Q: What does rev-vdW-DF2 give for orthorhombic Sm4GaSbS9 in Aea2?
A: The volume is 22.6 Å³ per atom.
Experiment gives it a volume of 22.52 Å³/atom (293 K, diffraction).

Task: estimate the r2SCAN result for orthorhombic intermetallic Sr3Ni2Ga3 in Cmcm.
Answer: volume 23.6 Å³ per atom

Q: What does r2SCAN+rVV10 give for Bi-II?
A: The volume is 33.2 Å³ per atom.
Experiment gives Bi (R-3m) a volume of 35.38 Å³/atom (diffraction).

Q: What does r2SCAN give for Ca2La4Ti5O18 in R-3m?
A: The volume is 11.9 Å³ per atom.